First-principles data

compound; space group; case; observed; theory; result
Ti2NiPt2CuAl2; P-4m2; -; -; r²SCAN; net moment 0.0 μB per atom
tetragonal Zr-Co-Cu compound Zr2CoCu; P4/mmm, no. 123; -; -; r²SCAN; "quadrupole coupling size (Co) 5.12 MHz; highest NQR line (Co) 1.10 MHz; field gradient Vzz (Cu) 0.24 ×10²¹ V/m²; field gradient's asymmetry (Cu) 0.00; quadrupole coupling size (Cu) 1.29 MHz; highest NQR line (Cu) 0.643 MHz"
wurtzite GaP; P63mc; +0.75% biaxial strain in the (10-10) plane; unstrained GaP (F-43m): volume = 20.24 Å³/atom (diffraction); r²SCAN+D3(BJ)-ATM; volume 20 Å³ per atom
Mg(10-10) [P6_3/mmc] deposited on TaC(100) [Fm-3m]; -; -; -; r²SCAN+rVV10; "work of separation 1.65 J/m²; shortest distance across 2.18 Å; contact potential -0.0230 eV"
monoclinic Be2Si2AsP3; C2, no. 5; Ga_i; -; r²SCAN, against HSE06's band edges; defect's deepest level, from the nearer band edge 0.31 eV
orthorhombic ordered In0.25Al0.75Sb; Pmm2, no. 25; -; -; HISS; calculated band gap 1.8 eV
Ag3PS4(010) [Pmn2_1] deposited on Bi2Te3(0001) [R-3m]; -; -; -; r²SCAN+rVV10; "work of separation 0.28 J/m²; shortest distance across 3.14 Å; interface dipole 0.34 eV"
monoclinic V-Fe-Pd compound VFe2Pd8; C2/m, no. 12; -; -; r²SCAN + SOC; "magnetic anisotropy constant 0.19 MJ/m³; magnetic anisotropy energy 0.063 meV per magnetic atom; magnetic anisotropy field 1.1 T; magnetic hardness parameter 1.14; bound on the energy product 36 kJ/m³; spin magnetisation 0.43 T"
(110) tetragonal Fe-Co-Pd-Ni compound Fe5Co3PdNi surface; P4mm, no. 99; 5.7 Å thick; -; PBEsol; "density of states within about 0.2 eV of the Fermi level 0.816 states/eV per atom; spin polarisation near the Fermi level -64.39 %; largest spin moment on one atom 2.983 μB"
monoclinic CoPdAs6 (cobalt palladium arsenide); C2/m, no. 12; -; -; r²SCAN; "states at the Fermi level per eV per atom of its element (Co 3d) 0.81; states at the Fermi level per eV per atom of its element (Pd 4d) 0.42; states at the Fermi level per eV per atom of its element (As 4s) 0.072; states at the Fermi level per eV per atom of its element (As 4p) 0.22"
orthorhombic Co-Sn-Al compound Co6Sn5Al; Cmmm, no. 65; -; -; r²SCAN; "density 9.213 g/cm³; mean distance to the nearest neighbour 2.633 Å; lattice constant a 4.338 Å; lattice constant b 13.12 Å; lattice constant c 6.169 Å; mean distance from the Sn site to its 8 nearest neighbours 2.676 Å"
triclinic RbSbSe2; P-1, no. 2; -; -; r²SCAN+rVV10; calculated band gap 1.7 eV